| Element | Ionization energy (kJ/mol) |
|---|---|
| indium | 558 |
| tin | 709 |
| antimony | 831 |
| tellurium | 869 |